First-principles data

Sc2Hf2N3 (C2/m) was studied in DFT-r2SCAN, where its E_f equals -1.77 eV per atom. Sc3Sb2S (Immm) was studied in PET-OMAD-S (machine-learned potential), where its E_f equals -1.30 eV per atom. Within DFT-r2SCAN, Sc2PdSe (Cmcm) is found to have an E_f of -1.32 eV per atom. Within DFT-PBEsol, Ti5Cu3Al2 (P3m1) is found to have an E_f of -0.05 eV per atom. Within DFT-r2SCAN, YNbF6 (C2/m) is found to have an E_f of -3.69 eV per atom. Tl2AsPF8 (C2) was studied in PET-MAD-S 1.6 (machine-learned potential), where its E_f equals -2.22 eV per atom. Within r²SCAN+rVV10, CdMn3Se4 (Pmma) is found to have an E_f of -0.84 eV per atom. Within revPBE, skutterudite RhSb3 is found to have an E_f of -0.38 eV per atom. When it is measured, the formation enthalpy is -140 kJ/mol (by direct synthesis calorimetry). GeAs4S8 (F-43m) was studied in r²SCAN+rVV10, where its E_f equals -0.15 eV per atom. Within r²SCAN+rVV10, Fe3Co2NiGe3 (Amm2) is found to have an E_f of -0.04 eV per atom. cubic Rb2TeBr6 was studied in HSE06, corrected for spin-orbit coupling, where its E_f equals -1.11 eV per atom. Zr5Mn4Ru (P4/mmm) was studied in DFT-PBEsol, where its E_f equals -0.18 eV per atom. Within DFT-r2SCAN, NbPd5Al (P4/mmm) is found to have an E_f of -0.55 eV per atom. Within r²SCAN+rVV10, Hf5CuSn3 (P63/mcm) is found to have an E_f of -0.46 eV per atom. YIn5O9 (Cm) was studied in r²SCAN+D3(BJ)-ATM (remark: doubtful: it includes the strain energy of another functional's geometry), where its E_f equals -2.14 eV per atom. TiMoSi (P-62m) was studied in PET-OMat-S (machine-learned potential), where its E_f equals -0.60 eV per atom. Within revPBE, B2 ErAu is found to have an E_f of -0.88 eV per atom. ZrIr2In7 (I4/mmm) was studied in DFT-r2SCAN, where its E_f equals -0.32 eV per atom. Within r²SCAN+rVV10, NaLiIn2Cl4 (P1) is found to have an E_f of -1.51 eV per atom. Pb2ZrHfO6 (R3m) was studied in DFT-PBEsol, where its E_f equals -2.55 eV per atom. Y4N2Te3 (Pnna) was studied in r²SCAN+rVV10, where its E_f equals -1.84 eV per atom. Within DFT (LDA), PbInAsSe (R3m) (remark: doubtful: it includes the strain energy of another functional's geometry) is found to have an E_f of -0.12 eV per atom. Within r²SCAN+D3(BJ), BaSO4 (Pnma) is found to have an E_f of -2.52 eV per atom. Experiment gives it a formation enthalpy of -1473.2 kJ/mol (298 K). Pd3CuAu2In6 (R-3) was studied in DFT (LDA), where its E_f equals -0.32 eV per atom. Within DFT-r2SCAN, Y2Si (I4/mcm) is found to have an E_f of -0.56 eV per atom. MnFe (Imma) was studied in DFT-r2SCAN, where its E_f equals 0.11 eV per atom. MnCrVS3 (P6_322) was studied in r²SCAN+rVV10, where its E_f equals -1.09 eV per atom. Within OFR2, MoCuAl2 (P4/mmm) is found to have an E_f of -0.23 eV per atom. ZrRuNiZn (F-43m) was studied in optB88-vdW, where its E_f equals -0.39 eV per atom. Within r²SCAN+rVV10, CsBaVS4 (Pnma) is found to have an E_f of -1.67 eV per atom. Ca4CdSnPb (R3m) (1 + 1 superlattice) was studied in OFR2 (remark: doubtful: it includes the strain energy of another functional's geometry), where its E_f equals -0.58 eV per atom. Within MS-PBEl, Zr2MoPd (P4/mmm) is found to have an E_f of -0.43 eV per atom.